First-principles data

DFT (r2SCAN) predicts that Ni5Pt10CuZn3Al (Pm) has a ρ_calc of 15.52 g/cm^3, a formation energy ΔE_cp relative to the most competing phases of 17 meV/atom, a crystal binding energy relative to isolated atoms of 4.99 eV atom⁻¹ and a total DOS at the Fermi energy of 0.54 per eV per atom.
hybrid DFT (HSE06) predicts that Ti3SiN4 (Pm-3m) has a computed electronic band gap of 0.00 eV.
r²SCAN+rVV10 gives the neutral Va(Ru) defect in VRu4Ge3 (I4/mmm) (calculated in a cell of 32 atoms) an average DOS within approximately ±0.4 eV of the Fermi level of 0.365 states/eV per atom, a spin polarization P close to the Fermi level of 24.68 %, a net spin magnetisation per cell of 1.373 μB and a largest local magnetic moment (spin contribution) of 0.757 μB.
SOGGA predicts that Cu2Te2S (C2/m) ((001) in-plane biaxial strain of +3%, no out-of-plane cell relaxation) has an average DOS within approximately ±0.2 eV of the Fermi level of 0.471 states/eV per atom, an E_strained − E_unstrained of 15.73 meV/atom and an average in-plane normal stress (+ tensile, − compressive) of 3.764 GPa.
DFT (r2SCAN) predicts that Pt9Cu2Ag (P4/mmm) has a ⟨q_Bader⟩(Pt) of -0.15 e, a ⟨q_Bader⟩(Cu) of 0.51 e and a ⟨q_Bader⟩(Ag) of 0.34 e.
DFT (r2SCAN) predicts that Mg2Au5Zn (Pbam) has an average atomic basin volume of magnesium from Bader analysis of 5.5 Å³, an average atomic basin volume of gold from Bader analysis of 22.5 Å³ and an average atomic basin volume of zinc from Bader analysis of 11.9 Å³.
HSE12s predicts that ordered In0.5Ga0.5N (R-3m) has a computed electronic band gap of 1.89 eV. As measured, In0.5Ga0.5N (alloy, wurtzite, P63mc) has a band gap of 1.75 eV (film, 295 K, optical absorption).
r²SCAN + spin-orbit coupling predicts that V2Fe2Co (Cmc21) has a μ_orb of Co (spins ∥ b) of 0.056 μB and a Co orbital moment for magnetization along the a axis of 0.047 μB.
r²SCAN+U gives NaTiO2 (C2/m) an average atomic basin volume of sodium from Bader analysis of 7.7 Å³, an average atomic basin volume of titanium from Bader analysis of 8.4 Å³ and an average atomic basin volume of oxygen from Bader analysis of 14.0 Å³.
r²SCAN+rVV10 predicts that MgS2O6F2 (P-3) has a magnetic moment of 0.00 μB/atom.
MS-B86bl gives strontium trisulfide (SrS3) (Aea2) a mean atomic volume of 26.8 A^3/atom.
DFT (r2SCAN) predicts that Zr2Ni9Ge (P4/mmm) has an electronic DOS at the Fermi energy of 0.16 per eV per atom.
DFT (r2SCAN) predicts that RuPdGaAl (Pmmm) has a zz component of the Ru electric-field-gradient tensor in its principal axis system of 0.93 ×10²¹ V/m², a ruthenium electric field gradient (EFG) asymmetry parameter of 0.29, a magnitude of e²qQ/h at the Ru site of 10.3 MHz, a highest Ru NQR frequency of 3.05 MHz, a zz component of the Pd electric-field-gradient tensor in its principal axis system of 6.10 ×10²¹ V/m² and a palladium electric field gradient (EFG) asymmetry parameter of 0.08.
DFT (r2SCAN) predicts that Ba2Ag2Au4Al (I4/mmm) has an electronic density of states N(E_F) with SO coupling of 0.38 per eV per atom.
DFT (r2SCAN) gives BaAg(SeO3)2 (C2/c) a zz component of the Ag electric-field-gradient tensor in its principal axis system of 5.56 ×10²¹ V/m², a silver electric field gradient (EFG) asymmetry parameter of 0.46, a zz component of the Ba electric-field-gradient tensor in its principal axis system of -8.06 ×10²¹ V/m², a barium electric field gradient (EFG) asymmetry parameter of 0.26, a magnitude of e²qQ/h at the Ba site of 46.0 MHz and a highest Ba NQR frequency of 23.3 MHz.
DFT (r2SCAN) gives TaV (Cmmm) a maximum local magnetic moment of 1.21 μB, a μ_0M of 0.00 T, a magnitude of the spin polarization at the Fermi level of 0.00 % and an energy by which FM order is favored over the best competing order of -43 meV per magnetic atom.
DFT (r2SCAN) gives NbO(AsO4) (P4/n) an energy separation ΔE to the next valence band of 0.00 eV.
HISS gives InGa5P5Sb (P3m1) a computed electronic band gap of 0.76 eV.
DFT (r2SCAN) predicts that ordered Hg0.25Zn0.75 (Pm-3m) has a formation enthalpy of 0.14 eV atom⁻¹.
r²SCAN+rVV10 predicts that C10H12BN3O2 (Pc) has an electron density-of-states effective mass of 5.0 m_e, an effective density of states in the conduction band at 300 K of 2.8e+20 cm⁻³, an E_CB2 − E_CB1 of 0.00 eV, a m_h* of 10 m_e, a hole density-of-states effective mass of 8.4 m_e and a 300 K effective density of valence-band states N_V of 6.1e+20 cm⁻³.
PBE0 predicts that Mg on B's site next to a vacancy of N in h-BN (P63/mmc) has a (1+/0) level relative to the valence band maximum of 1.18 eV, a (0/1−) level relative to the valence band maximum of 4.71 eV and a (1−/2−) level relative to the valence band maximum of 5.81 eV.
r²SCAN+rVV10 gives Au substituting for Ir in D019 WIr3 (P63/mmc) (1 in 18) a substitution energy E_sub of 1.94 eV.
r²SCAN+rVV10 gives the (131) surface of Y3AlS6 (Cmc21) an E_surf of 0.85 J/m^2.
r²SCAN+rVV10 predicts that K4I3Cl (Cmmm) has a c-axis hole effective mass of 1.0 m_e, a hole effective mass along b of 10 m_e and a m_h* along a of 16 m_e.